{"compound": "rock-salt ZnO", "space_group": "Fm-3m", "method": "DFT (r2SCAN)", "mass density [g/cm³]": 6.96, "signed distance to the hull of all other phases (positive above) [meV per atom]": 103, "E_coh per atom [eV per atom]": 3.69, "measured": "density = 6.91 g/cm³ (rock salt); ZnO (wurtzite, P63mc): cohesive energy = 3.76 eV per atom"}
{"compound": "C15 Mg₂Nd", "method": "DFT-PBE", "shear modulus μ [GPa]": 19, "modulus of elasticity in tension [GPa]": 48}
{"compound": "hcp Mg", "space_group": "P6₃/mmc, No. 194", "system": "+3% equibiaxial strain in (10-10)", "method": "DFT-PBE", "lowest optical phonon frequency at Γ (imaginary shown as negative) [cm-1]": 101.3}
{"compound": "Cs2CdBr4", "space_group": "P21/m", "method": "r²SCAN+rVV10", "average volume per atom [Å3/atom]": 39.0, "measured": "Cs2CdBr4 (Pnma): volume = 40.60 Å³/atom (diffraction)"}
{"compound": "AgReZr₂", "space_group": "P4/mmm, No. 123", "method": "anisotropic Eliashberg theory in PBEsol", "Tc obtained by solving the anisotropic Eliashberg equations [K]": 3.6}
{"compound": "AgLiCs₂Po₂", "space_group": "P-4m2, No. 115", "method": "r²SCAN+rVV10", "mass density [g/cm³]": 5.97, "signed distance to the hull of all other phases (positive above) [meV per atom]": 14, "E_coh per atom [eV per atom]": 2.74}
{"compound": "MoZrK₂N₄", "space_group": "I-4, No. 82", "method": "DFT (r2SCAN)", "average volume per atom [Å3/atom]": 18.5}
{"compound": "TlOBr", "space_group": "R-3m, No. 166", "system": "orbitals: Br O Tl", "method": "r²SCAN+rVV10", "Tl p contribution to the monolayer conduction band minimum [%]": 0.0}